Compound & Symmetry & Case & Method & Remark & Static relative permittivity & experimental value \\
\hline
HgGa$_{4}$P$_{4}$S & R3m & - & GGA-PBEsol & doubtful & 14.0 & - \\
KMgCl$_{3}$ (potassium magnesium chloride) & P4/mbm & - & r²SCAN & - & 10.2 & - \\
niter (potassium nitrate) & - & - & r²SCAN & - & 4.2 & static permittivity 4.37 (powder, 293 K, radio-frequency dielectric measurement) \\
CsRbS & F$\bar{4}$3m & - & GGA-PBEsol & - & 6.8 & - \\
Mg$_{2}$ZnO$_{3}$ & Cc & under biaxial strain of +2.4% in the (001) plane, other dimensions fixed & r²SCAN & - & 7.0 & - \\
Ba$_{2}$CaZn$_{3}$O$_{3}$S$_{3}$ & R3 & -4.5% isotropic strain within the (0001) plane & GGA-PBEsol & - & 10.9 & - \\
LaAgCdAs$_{2}$ & P3m1 & keeping the LaAgCdP$_{2}$ lattice & GGA-PBEsol & doubtful & 25.5 & - \\
InGaAl3N5 & R3m & - & r²SCAN & - & 9.4 & - \\
InBr & Cmcm & - & revPBE+D3 & - & 34.7 & static permittivity 34.7 \\
Li$_{2}$CdI$_{4}$ & P$\bar{4}$2m & under biaxial strain of +2.4% in the (001) plane, other dimensions fixed & r²SCAN & - & 5.6 & - \\
ordered Cs$_{0.25}$K$_{0.25}$Na$_{0.5}$C & Pmm2 & - & r²SCAN & - & 8.1 & - \\
SrO$_{2}$ (strontium peroxide) & Cmcm & uniaxially strained by -2% along [100] & GGA-PBEsol & - & 6.9 & - \\
BeCd$_{4}$S$_{5}$ & I$\bar{4}$ & 2 GPa & GGA-PBEsol & - & 9.3 & - \\
CaAg$_{6}$F$_{8}$ & R$\bar{3}$ & - & r²SCAN & - & 15.3 & - \\
thortveitite-type indium disilicate & - & - & r²SCAN & - & 8.7 & - \\
Zn2NF & Pna21 & - & r²SCAN & - & 7.7 & - \\
NaLi5Zn3Se3S3 & P31m & - & r²SCAN & - & 10.8 & - \\
Al(IO$_{3}$)$_{3}$ (aluminum iodate) & P6$_{3}$ & - & r²SCAN & - & 7.7 & - \\
Pb$_{2}$(SeO$_{4}$)F$_{2}$ & C2/c & - & r²SCAN & - & 28.1 & - \\
K$_{2}$C$_{3}$O$_{3}$N$_{3}$H (dipotassium cyanurate) & Cmcm & - & r²SCAN & - & 6.2 & - \\
CaLaCrTiO6 & Pc & - & r2SCAN+U and HSE06 & - & 27.9 & - \\
Li$_{5}$InO$_{4}$ & C2/m & - & r²SCAN & - & 7.7 & - \\
monoclinic Cu$_{2}$SiS$_{3}$ & Cc & - & r²SCAN & - & 10.0 & - \\
trirutile zinc tantalate & - & - & HSE & - & 38.7 & ZnTa2O6 (Pbcn): static permittivity 37.6 (ceramic, microwave frequency) \\
BaHBrCl & Pm & -0.5% isotropic strain within the (001) plane & r²SCAN & - & 8.1 & - \\
Ti$_{2}$N$_{2}$S & Cmc2$_{1}$ & uniaxially strained by -1% along [001] & r²SCAN & - & 14.1 & - \\
Ca$_{2}$ZnBi$_{2}$ & Cmc2$_{1}$ & - & r2SCAN and r2SCAN+rVV10 & - & 23.3 & - \\
hexagonal LiO & P63/mmc & - & GGA-PBEsol & - & 9.0 & - \\
wolframite InTaO4 & P2/c & - & GGA-PBEsol & - & 17.6 & - \\
AgAlSiS$_{4}$ & I$\bar{4}$ & +1% isotropic strain within the (001) plane & GGA-PBEsol & - & 8.1 & - \\
YMoO$_{4}$ & C2/c & - & PBEsol+U & - & 20.1 & - \\
Mg2Ga2Se4S & P-3m1 & - & r2SCAN and r2SCAN+rVV10 & - & 10.8 & - \\